[r2SCAN+rVV10] Ba-Rh compound Ba2Rh [P63mc]: volume = 41.0 Å³ per atom
[r²SCAN] Rb2BaOs2O7 (rubidium barium osmium oxide) [I4/mmm]: volume = 14.6 Å³ per atom
[revTPSS] RhSi2 (rhodium silicide) [Fm-3m]: volume = 15.0 Å³ per atom
[r²SCAN] cuprous chromite [Cmcm], +1.5% strain applied along the [100] axis: volume = 10.9 Å³ per atom [measured: unstrained CuCrO2 (R-3m): volume = 10.91 Å³/atom (diffraction)]
[HSE] LiCo2Si (lithium cobalt silicide) [Fm-3m]: volume = 9.7 Å³ per atom
[r²SCAN] Sr-Ag-In compound Sr3Ag8In3 [Immm]: volume = 24.0 Å³ per atom
[HSE] CaCuTiNbO6 [R3]: volume = 11.3 Å³ per atom
[r2SCAN+rVV10] Ba2BiUSe6 [P21/c]: volume = 31.2 Å³ per atom